compound & space group & system & functional & remark & result & measured \\
\hline
ScZrSn & P4/nmm & - & r2SCAN & - & occupation n_3d per Sc atom 1.7; DOS-weighted average of E − EF over occupied Sc 3d states -1.57 eV; occupation n_4d per Zr atom 3.2; DOS-weighted average of E − EF over occupied Zr 4d states -1.39 eV; occupation n_5s per Sn atom 1.4; DOS-weighted average of E − EF over occupied Sn 5s states -7.68 eV & - \\
SrThF6 & Fm-3m & - & r²SCAN shifted to the HSE06 gap + SOC & - & refractive index in the long-wavelength limit 1.35; electronic dielectric constant 1.81; n at 589 nm 1.35; Abbe number (νd) 84; absorption threshold for vertical transitions at α = 1 μm⁻¹ 9.15 eV; theoretical excess of the optical onset over the energy gap 0.73 eV & - \\
Y4ZrN5 & I4/m & - & r2SCAN & - & λep 0.35; partial λ of the lowest three phonon branches relative to λ_tot 17 %; superconducting Tc 0.20 K; Tc^aniso 0.30 K; Tc (McMillan) 0.25 K; critical temperature Tc estimated with the Allen–Dynes equation 0.25 K & - \\
Ti6FeRh & I4/mmm & - & r2SCAN & - & net spin moment 0.08 μB/atom & - \\
P-3m1 Ti2O(10-10) on I4/mmm TiAl3(101) & - & - & r²SCAN+rVV10 & - & W_sep 3.88 J m⁻²; shortest interatomic distance across the interface 2.50 Å; work function of Ti2O minus that of TiAl3 -0.68 eV & - \\
NbRhIr4 & Cmmm & - & r2SCAN & - & 44 component of the elastic stiffness tensor in Voigt notation 242 GPa; 55 component of the elastic stiffness tensor in Voigt notation 240 GPa; 66 component of the elastic stiffness tensor in Voigt notation 223 GPa & - \\
La2PtO4 & I4/mmm & - & r2SCAN & - & Fermi-level DOS projected onto La 5d orbitals (per eV per La atom) 0.020; Fermi-level DOS projected onto La 4f orbitals (per eV per La atom) 0.005; Fermi-level DOS projected onto Pt 5d orbitals (per eV per Pt atom) 0.82; Fermi-level DOS projected onto O 2p orbitals (per eV per O atom) 0.14 & - \\
SrZrO3 (SZO) & Imma & - & r2SCAN & without LO-TO splitting & highest phonon wavenumber at q = 0 (without LO–TO splitting) 798 1/cm & - \\
SrCu5In & I-4m2 & - & r2SCAN & - & reflectivity at 450 nm 50 %; reflectivity at 550 nm 62 %; reflectivity at 633 nm 73 %; reflectivity at 650 nm 75 % & - \\
MgTa2O6 (magnesium tantalate) & Pmn2_1 & at a temperature of 300 K & r2SCAN & - & lattice thermal conductivity along the a axis 6.7 W/m·K; κL,b 4.6 W/m·K; κL along c 4.5 W/m·K & - \\
Ba6Bi2IBr3 & C2/m & - & r²SCAN+rVV10 & - & average volume per atom 40.5 A^3/atom & - \\
Li2ScO2F & P-3m1 & - & LAK & - & formation energy from the elements -3.24 eV atom⁻¹ & - \\
luzonite-type In0.25Ga0.75P & - & - & r2SCAN & - & maximum longitudinal piezoelectric coefficient e33* 0.12 C/m2; maximum longitudinal piezoelectric coefficient d33* 1.0 pC/N; largest shear piezoelectric strain coefficient 1.7 pC/N; hydrostatic charge coefficient dh (absolute value) 0.0 pC/N; maximum longitudinal piezoelectric voltage coefficient g33* 9.4 mV m/N; largest squared electromechanical coupling coefficient for thickness vibration 0.1 % & - \\
AgMnCdAlO4 & I-4 & - & PET-OMat-S (machine-learned potential) & - & B0 104 GPa & - \\
bilayer AlS & - & - & r²SCAN+rVV10 & this method failed a lab check: work of separation & work of separation W_sep 0.228 J m⁻² & - \\
CdSe2O5 & C2/c & - & HSE06 & - & theoretical VBM–CBM gap 4.56 eV & - \\
InHf4Te8 & R-3m & - & r²SCAN+rVV10 & - & real relative permittivity (n² − k²) at 633 nm 1.9; imaginary part of the dielectric constant at a wavelength of 633 nm 11 & - \\
Cs3K2AuSb2 & R-3m & - & r2SCAN & - & density ρ 4.603 g/cc; ⟨dNN⟩ 3.319 Å; unit-cell parameter a 6.250 Å; c-axis length 29.35 Å; average distance from the Au site to its 2 nearest neighbors 2.676 Å & - \\
rhombohedral B13C2 & - & substitutional Ga impurity at the B site (Ga_B) (next to 5 B and 1 C), 1 of 52 replaced & HSE12s & - & DOS within ~0.4 eV of EF 0.091 states/eV per atom & - \\
Y2Pt8Sb & Amm2 & - & r2SCAN & - & theoretical Eg^SOC 0.00 eV & - \\
GeHF3 & P6_3 & at p = 8 GPa & r²SCAN+rVV10 & - & theoretical VBM–CBM gap 7.38 eV & - \\
BSCl & Pnma & - & r²SCAN+rVV10 & - & hole effective mass along the b axis 0.41 m₀; c-axis hole mass mh,c 7.7 m₀; hole eff. mass (a direction) 14 m₀ & - \\
Ti5Nb2Mn9Zn2 & P1 & - & r2SCAN & - & density ρ 6.50 g/cc; E_coh 3.85 eV atom⁻¹; D(EF) 0.78 per eV per atom & - \\
orthorhombic terbium manganite & - & - & optB86b-vdW & - & unit-cell parameter a 5.856 Å; b 7.350 Å; c-axis length 5.242 Å & a = 5.302, b = 5.856, c = 7.4 Å (orthorhombic distorted perovskite, 300 K, Pbnm setting, powder neutron diffraction, on the paper's own axes) \\
ordered Hf2.5Ti1.5Mo3 & Pm & - & r2SCAN & - & average volume per atom 17.8 A^3/atom & - \\
RbTmP4O12 & P2_1/c & antisite Tm on the Rb sublattice (Tm_Rb) & r²SCAN with HSE06 band edges & further charges may be stable & zero-phonon line (ZPL) for hole capture at q = +1 4.84 eV; E_rel (h⁺ capture at q = +1) 1.20 eV; ⟨ħω⟩ (h⁺ capture, initial q = +1) 70 meV; classical barrier height Eb for nonradiative h⁺ capture at q = +1 2.76 eV; emission peak energy for radiative hole capture in charge state +1 3.64 eV; luminescence band width at 300 K for capture of a hole by the defect with charge +1 0.73 eV & - \\
InSBr (indium sulfide bromide) & P2_1/c & - & r²SCAN+rVV10 & - & magnitude of the S quadrupole coupling constant 10.4 MHz; highest ν_NQR(S) 5.39 MHz; Br-site Vzz -8.47 ×10²¹ V/m²; η of the EFG at Br 0.59; magnitude of the Br quadrupole coupling constant 63.2 MHz; highest ν_NQR(Br) 33.4 MHz & - \\
Mg3PdZn2 & Cmmm & - & r2SCAN & - & lightness (L*) 92; colour parameter a* 0.00; CIELAB b* 2; CIELAB chroma C* 2 & - \\
ZrMo2O8 & P-3m1 & - & r2SCAN & - & shear modulus of elasticity 12.3 GPa; Young's modulus 32.4 GPa; lateral contraction ratio ν 0.32; density ρ 3.71 g/cc; bulk modulus 16.1 GPa; elastic anisotropy index Aᵁ 6.8 & ZrMo2O8 (monoclinic, C2/c): density = 4.771 g/cm³ (powder, X-ray density, X-ray diffraction); ZrMo2O8 (α, P-31c): bulk modulus = 17 GPa \\
GeAs2O4 & P2_1/c & substitutional Cl impurity at the O site (Cl_O), 4e position (0.46, 0.11, 0.75), grown under conditions most conducive to this defect & r²SCAN with HSE06 band edges & further charges may be stable & formation energy at the VBM for charge state +1 -0.51 eV; formation energy at the VBM for charge state 0 1.62 eV; formation energy at the VBM for charge state -1 3.65 eV & - \\
GaMo4Te8 & F-43m & - & r²SCAN+rVV10 & - & energy above hull (E_hull) 14 meV atom⁻¹; E_coh 3.93 eV atom⁻¹; density ρ 7.51 g/cc; formation energy E_f calculated with spin–orbit coupling (SOC) -0.296 eV atom⁻¹ & - \\
PbZn4S2Se3 & R3m & - & SG4 & - & formation energy from the elements -0.54 eV atom⁻¹ & - \\